compound & symmetry & system & functional & remark & cell volume per atom [Å³ per atom] & experiment \\
\hline
tetragonal LaPd$_2$O$_4$ & I4$_1$/a, no. 88 & - & r2SCAN & - & 13.0 & - \\
monoclinic PbGa$_2$NpBr$_8$ & P2/m, no. 10 & - & r2SCAN+rVV10 & - & 34.8 & - \\
MgRh2O6 & P-31m & - & rev-vdW-DF2 & - & 10.6 & - \\
tetragonal Pd$_8$B$_3$C & P422, no. 89 & - & vdW-DF2 & - & 13.3 & - \\
rhombohedral La$_2$NiVO$_6$ & R$\bar{3}$, no. 148 & 3 GPa & SevenNet-0 (machine-learned potential) & - & 12.0 & - \\
monoclinic ordered VI$_{0.75}$Br$_{1.25}$ & Cm, no. 8 & - & BEEF-vdW & not the ground state & 31.1 & - \\
trigonal RbCaSbCl$_6$ & P312, no. 149 & - & r2SCAN+rVV10 & - & 32.6 & - \\
monoclinic Na$_2$BiSbS$_4$ & P2/m, no. 10 & - & r2SCAN & - & 23.4 & - \\
Ba2SrCaSe3S & P1 & - & SevenNet-l3i5 (machine-learned potential) & - & 32.1 & - \\
monoclinic ordered Rb$_{0.5}$Li$_{1.5}$S & C2/m, no. 12 & (100)-plane biaxial strain: +2.25% & r2SCAN & - & 21.3 & - \\
monoclinic TlIn$_2$CrCl$_6$ & P2$_1$/c, no. 14 & - & r2SCAN+U+rVV10 & - & 26.7 & - \\
K2ThCu2S4 & C2/m & at 1.5 GPa & HISS & - & 22.6 & - \\
tetragonal TiFeCo$_6$ & P4/mmm, no. 123 & - & r2SCAN & - & 11.4 & - \\
rhombohedral Ag$_3$ZnCr$_8$Se$_{16}$ & R3m, no. 160 & - & r2SCAN & - & 21.5 & - \\
LaCuOTe & P4/nmm & - & r2SCAN & - & 20.5 & - \\
Y3CoAl3Si2 & P-62m & - & r2SCAN & - & 18.8 & - \\
orthorhombic PbPdPt$_2$O$_6$ & Cmmm, no. 65 & - & r2SCAN & - & 12.5 & - \\
monoclinic SrCuMoN$_3$ & P2$_1$/c, no. 14 & treated as non-magnetic & r2SCAN & - & 15.2 & - \\
tetragonal ThPd$_2$Ge$_2$ & I4/mmm, no. 139 & - & r2SCAN & - & 18.9 & - \\
Bi3NbO7 & C2221 & - & r2SCAN & - & 14.9 & - \\
tetragonal EuPtSn$_2$Si & I4mm, no. 107 & - & PET-OMat-S (machine-learned potential) & - & 23.3 & - \\
orthorhombic La$_4$FeSb$_2$S$_{10}$ & Pbcm, no. 57 & - & LDA & - & 20.9 & volume = 22.43 Å³/atom (293 K, diffraction) \\
Mo6Fe3NiN2 & P21 & - & r2SCAN & - & 12.4 & - \\
trigonal KCdCrBr$_6$ & P312, no. 149 & - & r2SCAN & - & 32.7 & - \\